Simulation summary

HfZrPd2 (Pmc21) by r2SCAN meta-GGA => Zr quadrupolar coupling magnitude 28.4 MHz, position of the highest-frequency peak in the zirconium NQR spectrum 7.95 MHz
YGa2 (C2/m) by DFT (PBEsol) => DOS near E_F (about ±0.4 eV) 0.453 states/eV per atom
Li6HoB3O9 (P21/c, #14), beryllium on the boron site, 4e site (0.41, 0.64, 0.34) by r2SCAN with HSE06 band edges => full width at half maximum of the emission band at room temperature for electron capture at charge 0 0.85 eV
AlNi6W (P4/mmm, #123) by r2SCAN, Reuss's bound at 300 K => r2SCAN-calculated K_Reuss at room temperature 220.7 GPa
ZnY2Se4 spinel, conduction-band electrons by r2SCAN + spin-orbit coupling (remark: The undoped crystal's own electrons and holes change the coefficient by 10 μV/K or more up to 10¹⁸ per cm³ at 600 K and up to 10¹⁹ at 900 K, and the second set's often at heavier doping and lower temperature too. Those values hang on the gap, and on giving electrons and holes the same relaxation time. r2SCAN usually makes a gap too narrow. HSE06 gives these bands a gap of 0.91 eV) => absolute Seebeck coefficient S(T = 900 K) at doping level N = 1e+18 cm⁻³ -223 uV/K, absolute Seebeck coefficient S(T = 900 K) at doping level N = 1e+19 cm⁻³ -244 uV/K, absolute Seebeck coefficient S(T = 900 K) at doping level N = 1e+20 cm⁻³ -102 uV/K
CaInSn2 (P4/mmm) by r2SCAN meta-GGA => number of electrons in occupied 5p states per Sn atom 2.8, E_F-referenced center of mass of the occupied Sn 5p partial DOS -2.65 eV
BeCdS2 (Pna21, #33), beryllium vacancy by r2SCAN with HSE06 band edges (remark: further charges may be stable) => number of unpaired spins in charge state +2 0.00, number of unpaired spins in charge state 0 0.00, number of unpaired spins in charge state -1 1, number of unpaired spins in charge state -2 0.00
luzonite-type GaIn3As4 (P-43m, #215), conduction-band electrons by HSE06 + spin-orbit coupling => absolute Seebeck coefficient S(T = 300 K) at doping level N = 1e+18 cm⁻³ -104 uV/K, absolute Seebeck coefficient S(T = 300 K) at doping level N = 1e+19 cm⁻³ -34 uV/K
SnInRh (F-43m, #216) by r2SCAN meta-GGA => reflectance at 450 nm 47 %, reflectance at 550 nm 42 %, reflectance at 633 nm 40 %, reflectance at 650 nm 41 %
MgLaCsTe3 (Cmcm, #63) by r2SCAN+rVV10 => effective mass of electrons 0.67 mₑ
Y4CoAl (F-43m) by r2SCAN meta-GGA => magnetisation μ_0M 0.001 T, spin polarization of the density of states at the Fermi level 25 %
Au2Pd2Hf (C2/m, #12) by r2SCAN meta-GGA => unscreened free-electron (Drude) plasma energy 4.16 eV, minimum unscreened ħω_p over polarizations 3.60 eV, first (lowest) plasmon energy 11.36 eV, absorptance averaged over the solar spectrum in the opaque limit 47 %, luminous transmittance of a 10 nm thick film 20 %, width of the hyperbolic region 0.00 eV
Gd2NBr3 (P-1, #2) by r2SCAN+rVV10 => distance to the convex hull 0.0 meV per atom, energy of cohesion 5.07 eV atom⁻¹, volumetric mass density 5.97 g/cc
Co2FeGa (Fm-3m) by optB88-vdW => volume 11.6 Å³ per atom [expt.: volume 11.80 Å³/atom (diffraction)]
NiSe5SF2 (P1) by r2SCAN+rVV10 => volume 21.0 Å³ per atom
ZnPb3SeTe3 (P3m1, #156) by HSE06 hybrid DFT => calculated E_gap 1.13 eV